First-principles data

ordered GaAs₀.₇₅P₀.₂₅ (space group P4̄3m, no. 215), O substitutional on As / r²SCAN with HSE06 band edges / (+1/-1) transition level above the valence band 0.91 eV / (+1/-1) transition level below the conduction band 0.76 eV
AgCuK₄Sb₂ (space group C2/m, no. 12) / hybrid DFT (HSE06) / theoretical Eg^dir 1.97 eV / theoretical band gap with SOC 1.70 eV / theoretical minimum direct band gap with spin-orbit coupling 1.95 eV
Lu₂Ba₂O₅ (space group Ima2, no. 46) / hybrid DFT (HSE06) / theoretical Eg^dir 3.80 eV / theoretical band gap with SOC 3.75 eV / theoretical minimum direct band gap with spin-orbit coupling 3.75 eV
Al₂GaPtSc₃Ge₂ (space group Amm2, no. 38) / DFT (r2SCAN) / DOS at the Fermi level (SOC included) 0.46 per eV per atom
N_Ge at the Al(001)/Ge(001) interface, 1.55×10¹⁴ cm⁻² / hybrid DFT (HSE06) (remark: another sort of site lies lower; an idealized interface; the same calculation in r2SCAN failed its lab check) / electron SBH 0.44 eV / Schottky barrier height for holes 0.31 eV
PtMo (space group Amm2, no. 38) / DFT (r2SCAN) / Im ε_inter at ħω = 0.5 eV 86 / Im ε_inter at ħω = 0.75 eV 76 / Im ε_inter at ħω = 1 eV 56 / Im ε_inter at ħω = 1.25 eV 51 / Im ε_inter at ħω = 1.5 eV 46 / Im ε_inter at ħω = 2 eV 39
RuLiCsF₆ (space group P312, no. 149) / DFT (r2SCAN) / magnetic moment 0.22 Bohr magnetons per atom
PbTl₂Rb₂Br₆ (space group C2/m, no. 12) / r²SCAN+rVV10 / Pb-site Vzz 0.43 ×10²¹ V/m² / asymmetry parameter of the electric field gradient at Pb 0.55
RhVAs (space group Pnma, no. 62), (210) surface plane, As-terminated, with V beneath, from the bulk band edges / DFT (r2SCAN) / conduction band minimum below the vacuum level 4.36 eV
ordered Mg₀.₅Zn₀.₅Se (space group R3m, no. 160) / r²SCAN and r²SCAN+rVV10 (remark: signs depend on the cell's orientation) / ionic contribution to the electro-optic coefficient r22 -0.04 pm/V / ionic contribution to the electro-optic coefficient r33 0.12 pm/V / ionic contribution to the electro-optic coefficient r13 0.09 pm/V / ionic contribution to the electro-optic coefficient r51 -0.15 pm/V
AgZnMn4Se8 (space group F-43m) / DFT (r2SCAN) / Drude plasma energy ħΩ_p 2.25 eV / RMS Fermi velocity 3.86 ×10⁵ m/s / interconnect figure of merit ρλ 40.2 ×10⁻¹⁶ Ω m² / degree of spin polarization of the current 100 %
WCuO₄ (space group P1̄, no. 2) / DFT (r2SCAN) / modulus of rigidity (G) 40.0 GPa / Young's modulus 104 GPa / lateral contraction ratio ν 0.29 / mass per unit volume 7.09 g cm⁻³ / bulk modulus under hydrostatic loading 70.6 GPa / elastic anisotropy index Aᵁ 2.7 [experimental value: density = 7.5 g/cm³ (298 K), bulk modulus = 139 GPa (triclinic cuproscheelite, high-pressure powder x-ray diffraction)]
epsilon-CoSi, +1.2% strain applied along the [110] axis / DFT (PBEsol) (remark: without LO-TO splitting) / highest Γ-point phonon frequency 438 1/cm [experimental value: unstrained CoSi (B20 cubic, P213): highest zone-centre phonon = 423.4 cm⁻¹ (single crystal, 40 K, inelastic neutron scattering)]
ScPd2 (space group C2/m) / DFT (r2SCAN) / Sc 3d partial density of states at the Fermi level per eV per Sc atom 0.61 / Pd 4d partial density of states at the Fermi level per eV per Pd atom 0.11
MoLuO₄ (space group C2/c, no. 15), migration of the Lu vacancy, ion charge: 3, path: the easiest / r²SCAN+U on a learned potential's paths / migration energy 3.21 eV
C2H9N4O4PS (space group P-1) / r²SCAN+rVV10 / carbon 2p occupation number per atom 1.8 / occupied C 2p band center relative to the valence band maximum -6.32 eV / hydrogen 1s occupation number per atom 0.4 / occupied H 1s band center relative to the valence band maximum -8.09 eV / phosphorus 3p occupation number per atom 1.1 / occupied P 3p band center relative to the valence band maximum -6.22 eV
SrLiPO₄ (space group P6₁, no. 169) / a learned potential, at 300 K with vibrations, on a structure that the potential relaxed and DFT didn't / vibrationally corrected equilibrium volume at 300 K (machine learning interatomic potential) 12.68 Å3/atom
Cr₅CuSe₈ (space group F4̄3m, no. 216) / DFT (r2SCAN) / mass per unit volume 5.50 g cm⁻³
SnSr₄Se₅ (space group I4, no. 79) / r²SCAN+rVV10 / Sn–Se nearest-neighbor distance 2.76 Å / Sr–Se nearest-neighbor distance 3.09 Å
Zn₄La₃Ge₄ (space group Immm, no. 71) / DFT (r2SCAN) / average QTAIM charge of La 1.45 e / average QTAIM charge of Zn -0.13 e / average QTAIM charge of Ge -0.96 e
Ag₂CoLa₈ (space group C2/m, no. 12) / DFT (r2SCAN) / modulus of rigidity (G) 10.7 GPa / Young's modulus 28.6 GPa / lateral contraction ratio ν 0.34 / mass per unit volume 6.37 g cm⁻³ / bulk modulus under hydrostatic loading 29.2 GPa / elastic anisotropy index Aᵁ 1.5
FeCr₅ (space group Cmmm, no. 65) / DFT (r2SCAN) / Im ε_inter at ħω = 0.5 eV 7.6 / Im ε_inter at ħω = 0.75 eV 12 / Im ε_inter at ħω = 1 eV 18 / Im ε_inter at ħω = 1.25 eV 26 / Im ε_inter at ħω = 1.5 eV 27 / Im ε_inter at ħω = 2 eV 34
layered perovskite Ti₃La₂Na₂O₁₀ / hybrid DFT (HSE06) / theoretical electronic band gap 3.66 eV [experimental value: band gap = 3.5 eV (powder)]
IrPTe (space group Pbca, no. 61), missing Te atom / r²SCAN with HSE06 band edges (remark: further charges may be stable) / (+1/0) donor level above the valence band 0.86 eV / (+1/0) donor level below the conduction band 0.67 eV / (0/-1) acceptor level above the valence band 1.02 eV / (0/-1) acceptor level below the conduction band 0.51 eV / (-1/-2) double acceptor level above the valence band 1.53 eV / (-1/-2) double acceptor level below the conduction band 0.00 eV
HfLi₂O₃ (space group C2/c, no. 15), missing O atom / the study of a defect (r²SCAN, against HSE06's band edges) / oxygen vacancy formation energy (oxygen-poor limit, EF at midgap) -1.00 eV
IrY₄SeS₂ (space group P2/m, no. 10) / DFT (r2SCAN) / average interband ε₂ between 800 and 2500 nm 14
CaGeBr (space group R-3m) / r²SCAN+rVV10 shifted to the HSE06 gap / refractive index extrapolated to infinite wavelength 2.85 / clamped-ion dielectric permittivity ε(∞) 8.12 / n(589 nm) 3.42 / zero-frequency electronic birefringence Δn(0) 0.489 / birefringence Δn at 589 nm 0.960 / direct absorption onset at α = 1 μm⁻¹ 1.62 eV
SnTi₃Se₃Te₅ (space group P3m1, no. 156) / hybrid DFT (HSE06) (remark: doubtful: it includes the strain energy of another functional's geometry) / E_f -0.65 eV/atom
CrAlLa₂O₆ (space group C2/m, no. 12) / r²SCAN+U / vib. free energy (50 K) 66 meV atom⁻¹ / vib. free energy (100 K) 64 meV atom⁻¹ / vib. free energy (200 K) 56 meV atom⁻¹ / vib. free energy (298 K) 40 meV atom⁻¹ / vib. free energy (600 K) -46 meV atom⁻¹ / vib. free energy (1000 K) -215 meV atom⁻¹
YVO₈Se₂ (space group Aem2, no. 39), (110) surface plane, O-terminated, with O and O beneath / DFT (r2SCAN) / surface energy 0.39 J m-2
TcKRbCl₆ (space group P3̄1c, no. 163) / r²SCAN+rVV10 / cell volume per atom 31.1 Å3/atom
CoCaSi₂ (space group P2₁/m, no. 11) / DFT (r2SCAN) / modulus of rigidity (G) 68.8 GPa / Young's modulus 171 GPa / lateral contraction ratio ν 0.24 / mass per unit volume 3.93 g cm⁻³ / bulk modulus under hydrostatic loading 111 GPa / elastic anisotropy index Aᵁ 0.54